Calculated properties

- BaSbF7 in P-1: r²SCAN (remark: without LO-TO splitting) highest zone-center phonon frequency 656 cm-1
- Bi4O7 in P-1, +1.5% biaxial strain in the (100) plane: r²SCAN (remark: without LO-TO splitting) highest zone-center phonon frequency 636 cm-1
- ordered Ba0.5Ca0.5SO4 in R-3: r²SCAN (remark: without LO-TO splitting) highest zone-center phonon frequency 1168 cm-1
- Na3B20 in Cmmm: r²SCAN (remark: without LO-TO splitting) highest zone-center phonon frequency 1262 cm-1
- ordered Mg0.4Cd0.6S0.2Te0.8 in Cm: PET-OMAD-S (machine-learned potential) (remark: without LO-TO splitting) highest zone-center phonon frequency 297 cm-1
- SnPbGe2Te6 in P312, -1% biaxial strain in the (0001) plane: LDA (remark: without LO-TO splitting) highest zone-center phonon frequency 269 cm-1
- Cr2OSe in P21/m: r²SCAN (remark: without LO-TO splitting) highest zone-center phonon frequency 532 cm-1
- CdIn2PbCl6 in R3: GGA-PBEsol (remark: without LO-TO splitting) highest zone-center phonon frequency 257 cm-1
- GePb3C3Sn in Amm2: r²SCAN (remark: without LO-TO splitting) highest zone-center phonon frequency 479 cm-1
- NaI in Fm-3m: PET-OMat, harmonic, on a structure that the potential relaxed and DFT didn't (remark: without LO-TO splitting) highest zone-center phonon frequency 101 cm-1; vs experiment: NaI (Fm-3m): highest zone-centre phonon = 115 cm⁻¹ (film, far-infrared transmission)
- Sr4OCl6 in P63mc: r2SCAN+rVV10 (remark: without LO-TO splitting) highest zone-center phonon frequency 393 cm-1
- BeAg2PbSe4 in I-4, on the lattice of BeAg2GeSe4: r²SCAN (remark: without LO-TO splitting) highest zone-center phonon frequency 537 cm-1
- Fe3Pd3Pt2 in Pmmm: SevenNet-0 (machine-learned potential) (remark: without LO-TO splitting) highest zone-center phonon frequency 211 cm-1
- IrNiSi4 in R-3m: HSE (remark: without LO-TO splitting) highest zone-center phonon frequency 394 cm-1
- ordered Mg0.6Zn0.4Se in I-4m2: GGA-PBEsol (remark: without LO-TO splitting) highest zone-center phonon frequency 338 cm-1
- NbCu2Al in P4/mmm: HSE (remark: without LO-TO splitting) highest zone-center phonon frequency 282 cm-1
- HgIn4Sb4S in R3m: SevenNet-0+D3(BJ) (machine-learned potential) (remark: without LO-TO splitting) highest zone-center phonon frequency 279 cm-1
- NH4Br in Imm2: r2SCAN+D3(BJ)-ATM (remark: without LO-TO splitting) highest zone-center phonon frequency 3449 cm-1; vs experiment: NH4Br (phase II, disordered cubic (CsCl type), P-43m): highest zone-centre phonon = 3135 cm⁻¹ (single crystal, 300 K, F2 N-H stretch (nu3), highest Raman-active fundamental, Raman scattering)
- Y4AlSe2 in Cmcm: GGA-PBEsol (remark: without LO-TO splitting) highest zone-center phonon frequency 258 cm-1
- ordered In0.25Ga0.75P0.25Sb0.5As0.25 in Pmm2, -3% uniaxial strain along [001], other dimensions held: LDA (remark: without LO-TO splitting) highest zone-center phonon frequency 331 cm-1
- ordered Hg0.5Zn0.5SnSb2 in I-4, +1.5% shear strain between [110] and [001]: PET-OMat-S (machine-learned potential) (remark: without LO-TO splitting) highest zone-center phonon frequency 174 cm-1
- YAsO4 in I41/amd: GGA-PBEsol (remark: without LO-TO splitting) highest zone-center phonon frequency 642 cm-1; vs experiment: highest zone-centre phonon = 888 cm⁻¹ (powder, Raman)
- half-Heusler YPdBi in F-43m: r²SCAN (remark: without LO-TO splitting) highest zone-center phonon frequency 158 cm-1
- ordered Mg0.5Hg0.5MnS0.5Te1.5 in Pm: PET-OMat-S (machine-learned potential) (remark: not the ground state; without LO-TO splitting) highest zone-center phonon frequency 310 cm-1
- ordered Sc4ZrZn0.5Hg0.5 in I4/mmm: r²SCAN (remark: without LO-TO splitting) highest zone-center phonon frequency 222 cm-1
- tetragonal CsO2, +2.4% biaxial strain in the (001) plane, other dimensions held: PET-OMat-S (machine-learned potential) (remark: without LO-TO splitting) highest zone-center phonon frequency 1155 cm-1; vs experiment: unstrained CsO2 (I4/mmm): highest zone-centre phonon = 1137 cm⁻¹ (300 K, Raman)
- monoclinic Cu2GeS3: MACE-MPA-0 (machine-learned potential) (remark: without LO-TO splitting) highest zone-center phonon frequency 354 cm-1
- zinc-blende InSb in F-43m: r2SCAN+D4 (remark: without LO-TO splitting) highest zone-center phonon frequency 176 cm-1; vs experiment: highest zone-centre phonon = 179.6 cm⁻¹ (zincblende, 300 K, polarized micro-Raman)
- B2 W0.5Mo0.5 in Pm-3m: optB88-vdW (remark: without LO-TO splitting) highest zone-center phonon frequency 172 cm-1
- SrGa2SnO6 in R-3: r²SCAN (remark: without LO-TO splitting) highest zone-center phonon frequency 609 cm-1
- ordered In0.75Ga0.25Se in R3m, +1.5% biaxial strain in the (0001) plane: r2SCAN+D3(BJ) (remark: without LO-TO splitting) highest zone-center phonon frequency 256 cm-1
- Cr3PtN in Pm-3m: r²SCAN (remark: not the ground state; doubtful; without LO-TO splitting) highest zone-center phonon frequency 661 cm-1